{"formula": "copper tantalum selenide (Cu3TaSe4)", "sg": "No. 215", "xc": "B3LYP", "remark": "without LO-TO splitting", "highest phonon wavenumber at q = 0 (without LO–TO splitting) [cm⁻¹]": 274}
{"formula": "Cr1 S4 Se2 W2", "sg": "No. 160", "xc": "PBEsol+U", "remark": "without LO-TO splitting", "highest phonon wavenumber at q = 0 (without LO–TO splitting) [cm⁻¹]": 407}
{"formula": "Ruddlesden-Popper Ba2ZrO4", "case": "under biaxial strain of -3% in the (001) plane", "xc": "SevenNet-l3i5+D3(BJ) (machine-learned potential)", "remark": "without LO-TO splitting", "highest phonon wavenumber at q = 0 (without LO–TO splitting) [cm⁻¹]": 615}
{"formula": "Al1 Ca1 Ga2 Zn1", "sg": "No. 119", "case": "under biaxial strain of +1.5% in the (001) plane", "xc": "HISS", "remark": "without LO-TO splitting", "highest phonon wavenumber at q = 0 (without LO–TO splitting) [cm⁻¹]": 273}
{"formula": "berndtite (tin disulfide)", "sg": "No. 164", "case": "at 3 GPa", "xc": "rev-vdW-DF2", "remark": "without LO-TO splitting", "highest phonon wavenumber at q = 0 (without LO–TO splitting) [cm⁻¹]": 332, "observed": "SnS2 (P-3m1) at ambient pressure: highest zone-centre phonon = 339 cm⁻¹ (single crystal, room-temperature far-infrared reflectivity)"}
{"formula": "Cd1 In2 Mg1 Pt2", "sg": "No. 115", "xc": "DFT-PBEsol", "remark": "without LO-TO splitting", "highest phonon wavenumber at q = 0 (without LO–TO splitting) [cm⁻¹]": 244}
{"formula": "Ge1 La2 N5 Nb1", "sg": "No. 36", "xc": "DFT-r2SCAN", "remark": "has imaginary modes; without LO-TO splitting", "highest phonon wavenumber at q = 0 (without LO–TO splitting) [cm⁻¹]": 788}
{"formula": "ordered BaS0.25Se0.75", "sg": "No. 123", "xc": "DFT-HSE06", "remark": "without LO-TO splitting", "highest phonon wavenumber at q = 0 (without LO–TO splitting) [cm⁻¹]": 195}
{"formula": "Ba1 Ni1 O8 Ru2", "sg": "No. 12", "xc": "r2SCAN+U", "remark": "has imaginary modes; without LO-TO splitting", "highest phonon wavenumber at q = 0 (without LO–TO splitting) [cm⁻¹]": 856}
{"formula": "Cd2 Mg1 S1 Te2", "sg": "No. 119", "xc": "DFT (LDA)", "remark": "without LO-TO splitting", "highest phonon wavenumber at q = 0 (without LO–TO splitting) [cm⁻¹]": 293}
{"formula": "nickel metasilicate (NiSiO3)", "sg": "No. 148", "case": "uniaxial strain ∥ [0001]: -2.25%", "xc": "MACE-MPA-0 (machine-learned potential)", "remark": "without LO-TO splitting", "highest phonon wavenumber at q = 0 (without LO–TO splitting) [cm⁻¹]": 782}
{"formula": "Al4 N3 Sb1", "sg": "No. 6", "xc": "DFT-r2SCAN", "remark": "without LO-TO splitting", "highest phonon wavenumber at q = 0 (without LO–TO splitting) [cm⁻¹]": 800}